| crystal | symmetry | case | method | remark | top zone-centre optical mode [1/cm] | experimental value |
|---|---|---|---|---|---|---|
| NaCl-type gallium monotelluride | - | - | HSE06 | without LO-TO splitting | 76 | GaTe (C2/m): highest zone-centre phonon 284 cm⁻¹ (Raman scattering) |
| MnScGaS4 | Pnma | - | r2SCAN | without LO-TO splitting | 404 | - |
| B4NAs2Bi | I-4 | - | SevenNet-l3i5 (machine-learned potential) | without LO-TO splitting | 623 | - |
| VTiSiC3 | P3m1 | shear strain of +3.6% between the [11-20] and [1-100] directions | HISS | without LO-TO splitting | 835 | - |
| Ni2Sn3 | P6_3/mmc | - | PET-OMAD-S (machine-learned potential) | without LO-TO splitting | 224 | - |
| Ta3Co2Cu | P-3m1 | - | PET-OMat-S (machine-learned potential) | without LO-TO splitting | 229 | - |
| YAP (yttrium monoaluminate) | - | -1.2% [100] uniaxial strain | r2SCAN | without LO-TO splitting | 747 | - |
| CaZrSO6 | P312 | - | BEEF-vdW | without LO-TO splitting | 713 | - |
| BaAlF6 | Fm-3m | - | r2SCAN | has imaginary modes; without LO-TO splitting | 581 | - |
| ordered In0.5Al0.5P | I-42d | (001) plane strained biaxially by +3%, remaining dimensions unchanged | r2SCAN | without LO-TO splitting | 400 | - |
| Be2Cd2SeTe3 | Fmm2 | - | r2SCAN | without LO-TO splitting | 454 | - |
| PbCdSeTe | P3m1 | - | PET-OMAD-S (machine-learned potential) | without LO-TO splitting | 169 | - |